Calculations on RbO₂ in I4/mmm with DFT-PBEsol yield a calculated energy band gap of 0.0 eV.
Calculations on scheelite-type ZrGeO₄ with DFT-PBEsol yield a calculated energy band gap of 3.9 eV.
With DFT-HSE06, we obtain for ZnCsSb in P6̄m2 a calculated energy band gap of 1.2 eV.
In the lab, BP (zinc blende, F-43m) at ambient pressure shows a band gap of 2.0 eV. Calculations on wurtzite BP (under 3 GPa) with DFT-PBEsol yield a calculated energy band gap of 0.8 eV.
Experiment gives AlF3 (R-3c) at ambient pressure a band gap of 11.0 eV (approximate value). Calculations on α-AlF₃ (under 5 GPa) with DFT-HSE06 yield a calculated energy band gap of 10.8 eV.
Calculations on SnCd₂K₂P in P4mm with DFT-r2SCAN yield a calculated energy band gap of 0.0 eV.
Calculations on a (101̄0)-cut slab of Pd (about 9 Å thick, with platinum in place of the outermost palladium) with DFT-PBEsol yield a calculated energy band gap of 0.0 eV.
With DFT-HSE06, we obtain for Li2TiF6 in I4/mmm a calculated energy band gap of 1.2 eV.
Calculations on a two-dimensional structure of Mn₂PBiS₆ with DFT-HSE06 yield a calculated energy band gap of 0.0 eV.
Calculations on Ba2Ga3PbH3 in P3m1 with DFT-HSE06 yield a calculated energy band gap of 0.0 eV.
With DFT-HSE06, we obtain for BiTlTe₂ in P6₃/mmc a calculated energy band gap of 0.9 eV.
When unstrained CeO2 (fluorite, Fm-3m) is measured, the band gap is 3.2 eV (single crystal, UV-visible absorption). Calculations on ceria (CeO2) in Fm-3m (-1% biaxial strain in the (111) plane) with MS2 yield a calculated energy band gap of 2.2 eV.
Calculations on a two-dimensional structure of MoWS₄ (isotropic in-plane strain of +1%) with rev-vdW-DF2 yield a calculated energy band gap of 1.6 eV.
With r²SCAN+rVV10, we obtain for LiPbLaSe3 in Imm2 a calculated energy band gap of 2.1 eV.
As measured, Sn3(PO4)F3 (R3) has an optical gap of 4.31 eV (at room temperature, by diffuse reflectance, on a powder). With DFT-PBE, we obtain for Sn3(PO4)F3 in R3 a calculated energy band gap of 3.9 eV.
Calculations on WAlCAs in P3m1 with LAK yield a calculated energy band gap of 0.0 eV.
Calculations on Sr₂CaB₂O₆ in C2/m with an optimally tuned hybrid with spin-orbit coupling yield a calculated energy band gap of 7.2 eV.
Calculations on SiC₇ in P4̄3m with DFT (LDA) yield a calculated energy band gap of 2.7 eV.
Calculations on KPS₃ in R3m with DFT-HSE06 yield a calculated energy band gap of 3.5 eV.
Calculations on calcite-type ScBO₃ in R3̄c with GW (G₀W₀@r²SCAN) yield a calculated energy band gap of 7.6 eV.
When FeSe2 (Pnnm) is measured, the band gap is 1.0 eV (orthorhombic). With RPBE, we obtain for marcasite-type FeSe₂ a calculated energy band gap of 0.4 eV.
Calculations on SnSi₇ in R3m (lattice fixed to that of GeSi₇) with DFT-PBEsol yield a calculated energy band gap of 0.0 eV.
In the lab, BeTe (F-43m) shows a band gap of 2.7 eV (zincblende). Calculations on BeTe in F4̄3m with DFT-HSE06 yield a calculated energy band gap of 2.7 eV.
Experiment gives Ti2CGe (P63/mmc) at ambient pressure a band gap of 0 eV (a metal, no gap). Calculations on Ti₂CGe MAX phase in P6₃/mmc (under 9 GPa) with DFT-r2SCAN yield a calculated energy band gap of 0.0 eV.
As measured, AgF (Fm-3m) has a band gap of 2.8 eV (4.8 K). Calculations on AgF in P6₃/mmc with r²SCAN+rVV10 yield a calculated energy band gap of 0.2 eV.
Calculations on ZrKF₅ in P4/mmm with DFT-HSE06 yield a calculated energy band gap of 8.2 eV.
With DFT-HSE06, we obtain for Sr2Sn in Fm-3m a calculated energy band gap of 0.9 eV.
With DFT-HSE06, we obtain for La4N2Se3 in C2/c a calculated energy band gap of 2.4 eV.
Calculations on Sr₂PI in R3̄m with DFT-HSE06 yield a calculated energy band gap of 2.3 eV.
Calculations on CaC2-I in I4/mmm (-3% uniaxial strain along [110]) with DFT-PBEsol yield a calculated energy band gap of 0.9 eV.
With DFT-HSE06, we obtain for Th₂SbON in Cmme a calculated energy band gap of 1.0 eV.
Calculations on antifluorite Li₂Se in Fm3̄m with DFT-HSE06 yield a calculated energy band gap of 3.8 eV.